Q: What does DFT-PBEsol give for TaSi₄C₃Ge₂ (space group Cm, monoclinic)?
A: The min. optical phonon freq. at Γ (imag. as negative) is 19.77 cm^-1.

Q: What does DFT-PBEsol give for VAu₃ (space group Pm-3m, cubic)?
A: The min. optical phonon freq. at Γ (imag. as negative) is 81.42 cm^-1.

Task: estimate the DFT (r2SCAN) result for VMn₃Ge₂C₂ (space group P3m1, trigonal).
Answer: min. optical phonon freq. at Γ (imag. as negative) 105.4 cm^-1

Task: estimate the SevenNet-0 (machine-learned potential) result for Ni₃AgCuIn₃ (space group Pmm2, orthorhombic) (remark: doubtful: it relaxed to a cell whose proportions differ from the given one's by over 8%).
Answer: min. optical phonon freq. at Γ (imag. as negative) 40.54 cm^-1

Q: What does MACE-MPA-0 (machine-learned potential) give for RuAgGaAl (space group F-43m, cubic)?
A: The min. optical phonon freq. at Γ (imag. as negative) is 116.0 cm^-1.

Q: What does DFT-PBEsol give for BaWS₄ (space group I4₁/amd, tetragonal)?
A: The min. optical phonon freq. at Γ (imag. as negative) is -35.02 cm^-1, the average high-frequency dielectric constant is 4.940 and the direction-averaged n(0) is 2.223.

Q: What does hybrid DFT (HSE06) give for CaWO4 (space group I41/a) (+3% uniaxial strain along [001], other dimensions held)?
A: The min. optical phonon freq. at Γ (imag. as negative) is 79.87 cm^-1.

Q: What does DFT-PBEsol give for Ga3PN2 (space group Cmc21) (on the lattice of Ga3AsN2)?
A: The min. optical phonon freq. at Γ (imag. as negative) is 110.4 cm^-1.

Experimentally, Li3PO4 (lithiophosphate, Pmn21) has a refractive index of 1.557 (at 589 nm, middle principal value).
Task: estimate the DFT-PBEsol result for Li₃PO₄ (space group I-42m, tetragonal).
Answer: min. optical phonon freq. at Γ (imag. as negative) 241.5 cm^-1, average high-frequency dielectric constant 2.590, direction-averaged n(0) 1.609 and ne − no 0.006

Task: estimate the DFT (r2SCAN) result for BaMo₂O₄ (space group I4₁/amd, tetragonal) (lattice parameters set to CaMo₂O₄ values).
Answer: min. optical phonon freq. at Γ (imag. as negative) -253.4 cm^-1

Task: estimate the hybrid DFT (HSE06) result for PbSWO₆ (space group P3, trigonal) (lattice parameters set to BaSWO₆ values).
Answer: min. optical phonon freq. at Γ (imag. as negative) 45.54 cm^-1

Q: What does DFT-PBEsol give for CuTaAl₆ (space group P4/mmm, tetragonal)?
A: The min. optical phonon freq. at Γ (imag. as negative) is 59.56 cm^-1, the phonon resistivity ρph perpendicular to c at T = 300 K is 24.90 μΩ·cm, the phonon-limited resistivity along the c axis at 300 K is 33.22 μΩ·cm, the electron-phonon coupling strength λ is 0.926 and the electron mean free path at 300 K is 4.359 nm.

Task: estimate the SG4 result for K₃F₂Br (space group Immm, orthorhombic) (uniaxial strain ∥ [100]: +1.5%).
Answer: min. optical phonon freq. at Γ (imag. as negative) 45.28 cm^-1, average high-frequency dielectric constant 2.206 and direction-averaged n(0) 1.485

Q: What does WC give for CuVF6 (space group R-3)?
A: The min. optical phonon freq. at Γ (imag. as negative) is 107.3 cm^-1.

Q: What does DFT-PBEsol give for B₇N₄P₃ (space group I-4m2, tetragonal) (at 1.5 gigapascals)?
A: The min. optical phonon freq. at Γ (imag. as negative) is 186.6 cm^-1, the lattice thermal conductivity at 300 K, averaged over x, y and z is 120.7 W m-1 K-1, the κL (⊥ c, 300 K) is 147.1 W m-1 K-1 and the mean phonon thermal conductivity κph at 300 K, excluding phonon-isotope scattering is 130.9 W m-1 K-1.

Task: estimate the DFT (r2SCAN) result for MgPb3Sn2Se6 (space group P3m1).
Answer: min. optical phonon freq. at Γ (imag. as negative) 20.35 cm^-1

Task: estimate the MACE-MPA-0 (machine-learned potential) result for Sc₂HfO (space group P6₃/mmc, hexagonal).
Answer: min. optical phonon freq. at Γ (imag. as negative) 49.88 cm^-1

Q: What does DFT-PBEsol give for TaWCN (space group Pm, monoclinic)?
A: The min. optical phonon freq. at Γ (imag. as negative) is 169.4 cm^-1.

Q: What does DFT-PBEsol give for ordered LaAl₀.₂₅Ga₀.₇₅ (space group Cm, monoclinic) ((001) in-plane biaxial strain of +2%)?
A: The min. optical phonon freq. at Γ (imag. as negative) is 59.21 cm^-1.

Q: What does PET-OMat-S (machine-learned potential) give for PdNi₃Ge₂ (space group P4mm, tetragonal)?
A: The min. optical phonon freq. at Γ (imag. as negative) is 88.04 cm^-1.

Experimentally, BiVO4 (C2/c) has a thermal conductivity of 1.74 W/(m K) (polycrystal, 96% dense, 295 K, laser flash diffusivity with DSC heat capacity).
Q: What does DFT-PBEsol give for tetragonal zircon BiVO4 (space group I41/amd)?
A: The min. optical phonon freq. at Γ (imag. as negative) is 71.01 cm^-1, the lattice thermal conductivity at 300 K, averaged over x, y and z is 2.502 W m-1 K-1, the κL (⊥ c, 300 K) is 2.147 W m-1 K-1, the κL,c(300 K) is 3.213 W m-1 K-1 and the mean phonon thermal conductivity κph at 300 K, excluding phonon-isotope scattering is 2.503 W m-1 K-1.

Task: estimate the DFT-PBEsol result for W₂VMo (space group Fm-3m, cubic).
Answer: min. optical phonon freq. at Γ (imag. as negative) 171.1 cm^-1

Q: What does DFT-PBEsol give for Au₃In₄Sn₂ (space group I-4m2, tetragonal)?
A: The min. optical phonon freq. at Γ (imag. as negative) is 39.56 cm^-1.

Q: What does DFT-PBEsol give for LaTaPO (space group P4/nmm, tetragonal)?
A: The min. optical phonon freq. at Γ (imag. as negative) is 61.32 cm^-1.

Task: estimate the hybrid DFT (HSE06) result for Ta5V (space group P4/mmm) (-3% uniaxial strain along [110]).
Answer: min. optical phonon freq. at Γ (imag. as negative) 41.85 cm^-1

Q: What does hybrid DFT (HSE06) give for Ag₄ZnCuAl₂ (space group Cmmm, orthorhombic) (lattice parameters set to Pd₄ZnCuAl₂ values)?
A: The min. optical phonon freq. at Γ (imag. as negative) is -64.97 cm^-1.

Task: estimate the r2SCAN+D3(BJ) result for SrHOBr (space group P6₃mc, hexagonal).
Answer: min. optical phonon freq. at Γ (imag. as negative) 40.00 cm^-1, average high-frequency dielectric constant 2.884, direction-averaged n(0) 1.698 and ne − no -0.005

Q: What does DFT (r2SCAN) give for AgAlS₂ (space group R-3m, rhombohedral)?
A: The min. optical phonon freq. at Γ (imag. as negative) is 68.00 cm^-1.

Q: What does DFT-PBEsol give for PdPtAgZn (space group I4/mmm, tetragonal)?
A: The min. optical phonon freq. at Γ (imag. as negative) is 90.34 cm^-1.

Q: What does DFT (r2SCAN) give for Zr3Pb (space group Cmcm)?
A: The min. optical phonon freq. at Γ (imag. as negative) is 74.81 cm^-1.

Q: What does r2SCAN+D3(BJ) give for TaMoS₃Te (space group P3m1, trigonal) ((0001) in-plane biaxial strain of +1%)?
A: The min. optical phonon freq. at Γ (imag. as negative) is 24.98 cm^-1.

Q: What does HISS give for Ir₄P₄Te₃S (space group R3, rhombohedral) ((0001) in-plane biaxial strain of +3%)?
A: The min. optical phonon freq. at Γ (imag. as negative) is 100.9 cm^-1.